Calculated properties

[hybrid DFT (HSE06)] GaBr3 [P63/mmc]: calculated smallest direct gap = 2.58 eV
[HSE06+D3] NO2Br [Pnma]: calculated smallest direct gap = 4.12 eV, density = 2.63 g/cm^3
[hybrid DFT (HSE06)] HgPSeS2 [P-1]: calculated smallest direct gap = 2.48 eV
[r²SCAN+U] CsKV2Cl6 [P-6m2]: calculated smallest direct gap = 3.37 eV
[r²SCAN+rVV10] MoCl3 [C2/c]: calculated smallest direct gap = 2.11 eV
[hybrid DFT (HSE06)] BaSrO2 [Fd-3m]: calculated smallest direct gap = 3.86 eV
[HSE06+D3] Hg2P2Se6 [R-3]: calculated smallest direct gap = 1.70 eV, bandgap calculated with spin–orbit coupling (SOC) = 1.62 eV, density = 6.51 g/cm^3, formation energy with respect to competing phases = -33 meV/atom [lab value: Hg2P2Se6 (monoclinic, C2/c): density = 6.15 g/cm³ (calculated from X-ray cell)]
[hybrid DFT (HSE06)] KZnPS4 [I-4]: calculated smallest direct gap = 3.71 eV
[hybrid DFT (HSE06)] NaY2AgS4 [P2/m]: calculated smallest direct gap = 3.26 eV
[r²SCAN+rVV10] RaPtF6 [R-3]: calculated smallest direct gap = 3.26 eV
[hybrid DFT (HSE06)] BeGeN2 [Pmc21]: calculated smallest direct gap = 4.81 eV [lab value: band gap = 4.9 eV (powder, diffuse reflectance)]
[hybrid DFT (HSE06)] MgBe2O3 [Cmc21]: calculated smallest direct gap = 7.21 eV
[hybrid DFT (HSE06)] RbLuZnSe3 [Cmcm]: calculated smallest direct gap = 3.13 eV
[r²SCAN+rVV10] tetragonal BiCoO3: calculated smallest direct gap = 1.62 eV
[r²SCAN+rVV10] Ge3O4F4 [P21/c]: calculated smallest direct gap = 3.41 eV
[r²SCAN+rVV10] Y4Zr3O12 [P-1]: calculated smallest direct gap = 4.86 eV
[hybrid DFT (HSE06)] BiCuW2O8 [P-1]: calculated smallest direct gap = 2.61 eV, bandgap calculated with spin–orbit coupling (SOC) = 1.92 eV, density = 7.88 g/cm^3, formation energy with respect to competing phases = 17 meV/atom [lab value: smallest direct gap = 1.97 eV (triclinic, powder, steady-state photoluminescence), smallest direct gap = 1.95 eV (triclinic, powder, UV-vis absorption)]
[hybrid DFT (HSE06)] BaSeF [P21/c]: calculated smallest direct gap = 2.62 eV
[hybrid DFT (HSE06)] Cs3Bi [Fm-3m]: calculated smallest direct gap = 1.19 eV
[hybrid DFT (HSE06)] GaSnSbO6 [Cm]: calculated smallest direct gap = 3.16 eV, density = 6.29 g/cm^3, formation energy with respect to competing phases = 84 meV/atom
[hybrid DFT (HSE06)] CsHgAsS4 [I-4]: calculated smallest direct gap = 3.37 eV
[r²SCAN+rVV10] TlSbS2 [Cm]: calculated smallest direct gap = 0.24 eV [lab value: TlSbS2 (P-1): smallest direct gap = 1.69 eV (300 K, reflectivity)]
[hybrid DFT (HSE06)] Lu2O2S [P-3m1]: calculated smallest direct gap = 4.24 eV [lab value: band gap = 4.48 eV (powder, diffuse reflectance)]
[hybrid DFT (HSE06)] chalcopyrite MgSiN2 [I-42d]: calculated smallest direct gap = 4.96 eV [lab value: MgSiN2 (Pna21): smallest direct gap = 6.35 eV (film, optical transmittance)]
[hybrid DFT (HSE06)] LaZnNS [Cmc21]: calculated smallest direct gap = 2.93 eV, density = 5.91 g/cm^3
[hybrid DFT (HSE06)] KNaAl2Te4 [I-4]: calculated smallest direct gap = 2.86 eV, density = 3.66 g/cm^3
[hybrid DFT (HSE06)] Ba2SrO3 [I4/mmm]: calculated smallest direct gap = 3.53 eV
[hybrid DFT (HSE06)] Cu2SiSe3 [Cc]: calculated smallest direct gap = 1.40 eV
[hybrid DFT (HSE06)] LiB2F7 [C2/m]: calculated smallest direct gap = 11.04 eV
[r²SCAN+U+rVV10] Li2MnBr4 [I41/amd]: calculated smallest direct gap = 3.72 eV
[hybrid DFT (HSE06)] BiAlTe3 [P63mc]: calculated smallest direct gap = 1.77 eV
[hybrid DFT (HSE06)] Y3SbSe6 [C2/m]: calculated smallest direct gap = 1.86 eV